LaAuZnGe2 (space group I-4m2) / r2SCAN / lanthanum electric field gradient (V_zz) 1.63 ×10²¹ V/m² / EFG asymmetry (La) 0.00 / magnitude of the La quadrupole coupling constant 8.11 MHz / La NQR frequency ν_NQR (highest line) 1.74 MHz / zinc electric field gradient (V_zz) -3.48 ×10²¹ V/m² / EFG asymmetry (Zn) 0.00
FeAsO4 (space group Pmn21, no. 31) / r2SCAN+U / effective electron mass in the a direction 14 mₑ / electron effective mass along [001] 18 mₑ
Sn3Cl4Br2 (space group P-3m1) / GLLB-SC / electron effective mass m* 0.67 mₑ
La3PtZn3 (space group Imm2, no. 44) / r2SCAN / average volume of lanthanum atoms by Bader partitioning 25.9 Å3 / average volume of platinum atoms by Bader partitioning 27.4 Å3 / average volume of zinc atoms by Bader partitioning 24.0 Å3
YVO4 (100) grown on GaS (0001) / r2SCAN+rVV10 with HSE06 band edges / VBO (YVO4 − GaS) -2.51 eV / CBO (YVO4 − GaS) -0.337 eV
Ho8CoGa3 (space group P63mc, no. 186) / r2SCAN / formation energy per atom -0.5 eV/atom
LaCoO3 (space group Imma) / PBEsol / incompressibility 158 GPa [lab value: LaCoO3 (R-3c): bulk modulus = 135 GPa (powder, 290 K, neutron diffraction to 6 GPa)]
MgPd5 (space group Cmmm, no. 65), P = 1.5 GPa / PET-OMat-S (machine-learned potential) / cell volume per atom 15 Å³/atom
Mg2CuIn3 (space group Cmcm) / r2SCAN / unscreened intraband plasma energy 6.72 eV / minimum unscreened plasma energy over polarizations 5.76 eV / ħω of the lowest plasmon 11.68 eV / plasmonic FOM (−Re ε/Im ε) at 633 nm 1.3 / fraction of incident sunlight absorbed by an opaque specimen 18 % / T_lum (film thickness 10 nm) 16 %
Sn2Te5 (space group C2/m) / HSE06 / computed band gap of the monolayer 1.53 eV
La4Cu4O4SSe3 (space group P4mm, no. 99), uniaxial [110] strain of -0.8% / r2SCAN / computed E_gap 1.9 eV
HfZr2RhAu2Al3 (space group Amm2, no. 38) / r2SCAN / plasma energy ħω_p 2.84 eV / √⟨v_F²⟩ 3.76 ×10⁵ m/s / interconnect figure of merit ρλ 25.5 ×10⁻¹⁶ Ω m² / smallest intraband plasma frequency 2.05 eV / largest principal plasma frequency 3.93 eV / ρλ product along the best axis 12.5 ×10⁻¹⁶ Ω m²
SrMg2(AsO4)2 (space group P-1), at 600 K / r2SCAN / 50% thermal conductivity accumulation frequency at 100 nm grain size 60 cm-1 / 90% thermal conductivity accumulation frequency at 100 nm grain size 228 cm-1
Ga3AlN3As (space group Pm, no. 6) / r2SCAN-L / DOS within ~0.4 eV of E_F 0.052 states/eV per atom
TlCuFeF6 (space group C2, no. 5) / r2SCAN+U / VB effective density of states at room temperature 1.7e+21 cm^-3 / separation of the two highest valence bands in the VBM spin channel 0.62 eV / ΔE to VB top of opposite spin 0.50 eV
BaLa2Pd9 (space group R-3m, no. 166) / r2SCAN / incompressibility 114 GPa
AgTi3Te6 (space group R-3, no. 148) / r2SCAN+rVV10 / formation energy per atom -0.7 eV/atom
Ca5InSi2 (space group Fmmm, no. 69), neutral Ca on the In site (Ca_In), periodic cell with 32 atoms / HISS / DOS within ~0.4 eV of E_F 0.350 states/eV per atom
RbCuZrSe2S (space group Cmcm, no. 63) / r2SCAN + SOC / valence-band spin-splitting energy 0.00 meV / linear spin-splitting coefficient for holes 0.00 eV Å / CB spin splitting 0.00 meV / conduction-band spin-splitting coefficient α 0.00 eV Å
La6CuAu5 (space group Immm, no. 71) / r2SCAN / unscreened intraband plasma energy 4.87 eV / minimum unscreened plasma energy over polarizations 4.70 eV / ħω of the lowest plasmon 10.59 eV / plasmonic FOM (−Re ε/Im ε) at 633 nm 0.23 / fraction of incident sunlight absorbed by an opaque specimen 38 % / T_lum (film thickness 10 nm) 33 %
K2Mg3Cl8 (space group R-3m) / r2SCAN+rVV10 / net spin moment 0.0 μB/atom
alpha-Si3N4 (space group P31c, no. 159), Si-site Sc (Sc_Si), 6c site at fractional coordinates (0.08, 0.51, 0), growth optimized for forming this defect / r2SCAN with HSE06 band edges (remark: further charges may be stable) / E_form (E_F at midgap) 1.71 eV
Ru2PtNiSi4 (space group Amm2, no. 38) / r2SCAN / formation energy per atom -0.5 eV/atom
Ag2Pt3Zn (space group P4/mmm, no. 123) / WC / DOS within ~0.2 eV of E_F 0.438 states/eV per atom
Mg3IrCu (space group Cmcm, no. 63), (110) surface, 8.6 Å thick layer / PBEsol (remark: doubtful) / DOS within ~0.2 eV of E_F 0.378 states/eV per atom
Ca3Ag2Zn4 (space group C2/m, no. 12) / r2SCAN / resistivity × MFP, worst axis 15.9 ×10⁻¹⁶ Ω m²
24R-SiC, Si-site P (P_Si), 3a site (0, 0, 0.46), most favorable growth conditions for the defect / r2SCAN with HSE06 band edges / formation energy at the VBM for charge state +1 -1.40 eV / formation energy at the VBM for charge state 0 1.14 eV
monoclinic Dy2O3 (space group C2/m, no. 12) / r2SCAN / Fröhlich polaron constant α of conduction electrons 3.13 / polaron binding energy E_pol (electron) 198 meV / electron polaron effective mass 2.1 mₑ / Fröhlich α (holes) 5.14 / hole-polaron binding energy E_b 333 meV / averaged LO-phonon energy E_LO 60 meV
AuAlSe2 (space group Ibam, no. 72), for T = 300 K / r2SCAN+rVV10 / cubic anharmonic force as a percentage of the harmonic force at classical thermal displacements 19 / Γ_4ph as a percentage of Γ_total for heat-carrying phonons 17 / percentage contribution of tunneling to thermal conductivity 2
MgCu2Ga4 (space group C2/m) / r2SCAN / interband contribution to ε_2 at 0.5 eV 84 / interband contribution to ε_2 at 0.75 eV 67 / interband contribution to ε_2 at 1 eV 57 / interband contribution to ε_2 at 1.25 eV 52 / interband contribution to ε_2 at 1.5 eV 45 / interband contribution to ε_2 at 2 eV 33
VWSi2C4 (space group P3m1, no. 156) / PBEsol / DOS within ~0.2 eV of E_F 0.328 states/eV per atom
LiCoMn2S4 (space group I-42m, no. 121) / r2SCAN / net spin moment 0.8 μB/atom